We ran DFT-r2SCAN on TiTaW₂ in Cmm2 and found that its lowest ω_opt(Γ) (< 0 if imaginary) is 71.60 cm-1.
When Pd₂CuIn in P4/mmm is calculated with DFT-PBEsol, the density is 10.87 g/cm³ and the DOS at the Fermi level is 0.22 per eV per atom.
We ran PBE+D3 on α-gallium(III) nitride ((112̄0) biaxial strain, ε = -1.6%) and found that its calculated Eg^dir is 1.928 eV. In experiments on unstrained GaN (wurtzite, P63mc), the band gap is 3.5 eV (300 K).
When HgICl in Cmc2₁ is calculated with r²SCAN+rVV10, the density is 5.96 g/cm³, the decomposition energy (negative if stable) is 18 meV atom⁻¹ and the cohesive energy Ec is 1.74 eV atom⁻¹.
When B2 YZn in Pm3̄m is calculated with DFT-r2SCAN, the density is 5.65 g/cm³, the cohesive energy Ec is 3.18 eV atom⁻¹ and the DOS at the Fermi level is 0.95 per eV per atom.
When beta-potassium bismuth sulfide (lattice fixed to that of TlBiS₂) is calculated with GW (G0W0 from PBEsol), the calculated Eg^dir is 2.491 eV. In experiments on unstrained KBiS2 (alloy, Fm-3m), the band gap is 1.23 eV (diffuse reflectance).
When LiV₂O₅ in C2/m is calculated with r²SCAN+U, the heat of formation is -2.4 eV atom⁻¹.
When EuCuTeF in P4/nmm is calculated with DFT-HSE06, the calculated minimum direct band gap is 2.18 eV.
When ErRh₂Si in I4₁/amd (NM calculation) is calculated with DFT-PBE, the bulk modulus B is 149 GPa.
We ran DD-r²SCANH with spin-orbit coupling on Sr₂PtH₄ in I4/mmm and found that its calculated VBM–CBM gap is 1.6 eV.
We ran r²SCAN+rVV10 on Bi₂InSe₄I in R3m and found that its conduction-band density of states effective mass is 0.64 m0, its lightest principal electron mass is 0.40 m0, its maximum directional electron effective mass is 4.94 m0, its energy separation to the next conduction band at the CBM is 0.59 eV, its valence-band DOS effective mass is 6.86 m0 and its minimum eigenvalue of the hole effective-mass tensor is 1.36 m0.
We ran HSE06 under pressure (with r²SCAN's cells and pressures) on Cs₅Au₃TeO₃ in P3̄m1 and found that its volume deformation potential aV of the smallest direct HSE06 gap is 2.08 eV.
We ran DFT (LDA) on fluorite-type strontium chloride in Fm3̄m ((001) biaxial strain, ε = +2%) and found that its lowest ω_opt(Γ) (< 0 if imaginary) is 149.6 cm-1.
We ran DFT-r2SCAN on Ba₂SmCu₃O₆ in P4/mmm and found that its density is 6.61 g/cm³ and its decomposition energy (negative if stable) is -22 meV atom⁻¹.
We ran MACE-MPA-0 (machine-learned potential) on cubic ReO3 in Pm-3m (remark: without LO-TO splitting) and found that its ω_max(Γ) is 697 cm-1.
When lanthanum niobate in P2₁/c is calculated with DFT-r2SCAN, the heat of formation is -3.4 eV atom⁻¹.